DFT results

We ran HSE06 on Pb2TeO5 [C2/c] and found that its calculated direct band gap is 3.66 eV, its calculated Eg^SOC is 3.23 eV and its calculated spin-orbit-corrected direct band-gap energy is 3.51 eV. We ran HSE06 on tetragonal Tl6SBr4 [P4/mnc, tetragonal] and found that its calculated direct band gap is 2.08 eV, its calculated Eg^SOC is 1.86 eV and its calculated spin-orbit-corrected direct band-gap energy is 1.86 eV. We ran HSE06 on orthorhombic Al5As2PSe3 [Pmm2, orthorhombic] and found that its calculated direct band gap is 1.95 eV and its calculated Eg^SOC is 1.94 eV. When rhombohedral Ca3TeO6 [R-3, rhombohedral] is calculated with HSE06, the calculated direct band gap is 5.26 eV. When orthorhombic MnCr3O8 [Cmc21, orthorhombic] is calculated with HSE06, the calculated direct band gap is 2.16 eV. In the lab, Mg2CoH5 (P4/nmm) shows a band gap of 2.0 eV (empty Mg p-states to valence band edge, X-ray absorption and emission). When Mg2CoH5 [I4mm] is calculated with HSE06, the calculated direct band gap is 2.65 eV and the calculated Eg^SOC is 1.03 eV. When hexagonal Ca2NI [P63/mmc, hexagonal] is calculated with r²SCAN, the calculated direct band gap is 2.85 eV and the calculated Eg^SOC is 2.63 eV. When monoclinic CoZrBr6 [C2/c, monoclinic] is calculated with HSE06, the calculated direct band gap is 3.53 eV. Experiment gives DyNbO4 (monoclinic fergusonite, C2/c) a band gap of 4.9 eV (powder, 300 K, diffuse reflectance) and a band gap of 4.93 eV (powder, UV-vis diffuse reflectance). We ran HSE06 on DyNbO4 [I41/a] (remark: 4f levels left out) and found that its calculated direct band gap is 5.74 eV and its calculated Eg^SOC is 5.58 eV. When orthorhombic Dy2TeS2 [Pnma, orthorhombic] is calculated with HSE06 (remark: 4f levels left out), the calculated direct band gap is 1.10 eV and the calculated Eg^SOC is 0.91 eV. We ran r²SCAN on monoclinic AlSnF5 [P2/c, monoclinic] and found that its calculated direct band gap is 4.16 eV. We ran HSE06 on K2BrCl [R-3m] and found that its calculated direct band gap is 5.86 eV, its calculated Eg^SOC is 5.70 eV and its calculated spin-orbit-corrected direct band-gap energy is 5.70 eV. When trigonal Al2WO6 [P-31m, trigonal] is calculated with r²SCAN, the calculated direct band gap is 3.26 eV and the calculated Eg^SOC is 2.73 eV. We ran B3LYP on cubic Eu3Fe5O12 [Ia-3d, cubic] and found that its calculated direct band gap is 2.78 eV. When orthorhombic SrI2 [Pnma, orthorhombic] is calculated with HSE06, the calculated direct band gap is 4.70 eV, the calculated Eg^SOC is 4.47 eV and the calculated spin-orbit-corrected direct band-gap energy is 4.47 eV. When monoclinic C16H16CdO10S [C2, monoclinic] is calculated with HSE06, the calculated direct band gap is 4.60 eV and the calculated Eg^SOC is 4.60 eV. When monoclinic Rb2NpO2Br4 [C2/m, monoclinic] is calculated with HSE06, the calculated direct band gap is 2.73 eV. When monoclinic LaAu2(SO4)4 [C2/m, monoclinic] is calculated with r²SCAN, the calculated direct band gap is 0.92 eV and the calculated Eg^SOC is 0.81 eV. We ran HSE06 on orthorhombic Sr(AsF3)(AsF6)2 [P212121, orthorhombic] and found that its calculated direct band gap is 7.33 eV and its calculated Eg^SOC is 7.33 eV. We ran HSE06 on rhombohedral Ac2GeI2 [R-3m, rhombohedral] and found that its calculated direct band gap is 0.87 eV, its calculated Eg^SOC is 0.79 eV and its calculated spin-orbit-corrected direct band-gap energy is 0.79 eV. We ran HSE06 on orthorhombic Ag2(NO3)Br [Pnma, orthorhombic] and found that its calculated direct band gap is 3.44 eV and its calculated Eg^SOC is 3.10 eV. We ran r2SCAN+rVV10 on cubic Ca3AsCl3 [Pm-3m, cubic] and found that its calculated direct band gap is 2.12 eV. When tetragonal SrHCl [P4/nmm, tetragonal] is calculated with HSE06, the calculated direct band gap is 5.05 eV and the calculated Eg^SOC is 5.05 eV. We ran B3LYP on calcite-type GaBO3 [R-3c] (on the r2SCAN structure) and found that its calculated direct band gap is 6.55 eV.